First-principles data

LaTiO$_{3}$ (lanthanum titanium trioxide) (R$\bar{3}$c) was studied in r²SCAN+U, where its largest magnetic moment from the spin density integrated over an atomic sphere equals 0.64 Bohr magnetons, its average spin splitting within 1 eV below the valence band maximum equals 0.003 eV and its average spin splitting in the lowest 1 eV of unoccupied states equals 0.018 eV. In experiments on LaTiO3 (orthorhombically distorted perovskite, Pnma), the ordered moment is 0.46 μB (for Ti, neutron scattering).
Within r2SCAN meta-GGA, Sc2Rh3Si (P63/mmc) is found to have a ρλ product along the least favorable axis of 26.4 ×10⁻¹⁶ Ω m².
The (010) surface of EuNi2P4 (Fddd) (ending in 2 P over EuNi2) was studied in r2SCAN meta-GGA, where its surface relaxation Δz of the outer P atoms (relative to the slab center, outward positive) equals 0.07 angstrom.
Within r²SCAN shifted to the HSE06 gap, Ba$_{3}$GdIrO$_{6}$ (R$\bar{3}$c) is found to have a zero-frequency electronic refractive index of 2.15, a high-frequency dielectric constant ε$_{∞}$ of 4.63, a refractive index n (λ = 589 nm) of 2.22, a birefringence in the long-wavelength limit of 0.127, a birefringence Δn at 589 nm of 0.153 and a V-number of 19.
TiAg$_{4}$Zn$_{5}$ (P4/mmm) was studied in r2SCAN meta-GGA, where its unscreened plasma energy of the conduction electrons equals 6.39 eV, its unscreened plasma energy (minimum over polarisation directions) equals 5.73 eV, its position of the lowest plasmon resonance equals 11.30 eV, its −ε$_{1}$/ε$_{2}$ at 633 nm equals 0.53, its solar absorptance at zero transmittance equals 27 % and its light transmittance τ$_{v}$ of a 10 nm layer equals 24 %.
PbZrO$_{4}$ (I4$_{1}$md) (600 K) was studied in r2SCAN meta-GGA, where its a-axis lattice thermal conductivity equals 4.7 W m⁻¹ K⁻¹, its b-direction phonon thermal conductivity k$_{ph}$ equals 4.7 W m⁻¹ K⁻¹ and its κ$_{L}$ along c equals 5.3 W m⁻¹ K⁻¹.
Within HSE06 hybrid DFT, SnGe$_{6}$C (P3m1) is found to have a density of states within about 0.2 eV of the Fermi energy of 0.105 states/eV per atom.
Within r2SCAN meta-GGA, ZrNiZn$_{2}$ (Pmmn) is found to have an unscreened plasma energy of the conduction electrons of 4.08 eV, an unscreened plasma energy (minimum over polarisation directions) of 3.37 eV, a position of the lowest plasmon resonance of 15.03 eV, a −ε$_{1}$/ε$_{2}$ at 633 nm of 0.14, a solar absorptance at zero transmittance of 39 % and a light transmittance τ$_{v}$ of a 10 nm layer of 29 %.
Hf2GaC (R3m) was studied in WC (remark: doubtful: it includes the strain energy of another functional's geometry), where its relative total energy (P63/mmc phase taken as zero) equals 33.31 meV atom⁻¹.
Within HSE06 hybrid DFT, CsNaHgSe$_{2}$ (Cmme) is found to have a calculated band gap of 2.86 eV.
Within optB88-vdW, inverse spinel Cd2SnO4 (Imma) (remark: doubtful: it includes the strain energy of another functional's geometry) is found to have a relative total energy (Pbam phase taken as zero) of 22.09 meV atom⁻¹.
Y(HF)(BF$_{4}$)$_{2}$F (P2$_{1}$/m) was studied in r2SCAN meta-GGA, where its yttrium 4d occupation number per atom equals 0.9, its DOS-weighted average of E − E$_{VBM}$ over occupied Y 4d states equals -2.93 eV, its boron 2p occupation number per atom equals 0.8, its DOS-weighted average of E − E$_{VBM}$ over occupied B 2p states equals -4.65 eV, its hydrogen 1s occupation number per atom equals 0.3 and its DOS-weighted average of E − E$_{VBM}$ over occupied H 1s states equals -5.79 eV.
Au$_{3}$Sb (Pmmn) was studied in r2SCAN meta-GGA, where its Au–Au nearest-neighbor distance equals 2.77 angstrom and its shortest Au–Sb bond length equals 2.84 angstrom.
Within r2SCAN meta-GGA, YZn$_{12}$ (I4/mmm) is found to have an unscreened plasma frequency of 5.9 eV, a root mean square electron velocity on the Fermi surface of 1.08 ×10⁶ m/s, a total density of states at E$_{F}$ (spin up + spin down) of 0.17 per eV per atom, a total e–ph coupling constant of 0.28, a λ$_{tr}$ of 0.30 and an energy below which phonons contribute 50% of the transport coupling constant λ$_{tr}$ of 12 meV.
La14CSb8O7 (P4bm) was studied in r²SCAN+rVV10, where its average QTAIM atomic volume of La equals 22.8 Å3, its average QTAIM atomic volume of C equals 18.4 Å3, its average QTAIM atomic volume of Sb equals 47.0 Å3 and its average QTAIM atomic volume of O equals 15.4 Å3.
a-SiSe (atomic ratio Si:Se = 49:51) was studied in r²SCAN+rVV10 (remark: a learned potential made the glass), where its optical relative permittivity ε$_{opt}$ equals 6.51 and its ε$_{s}$ equals 8.26.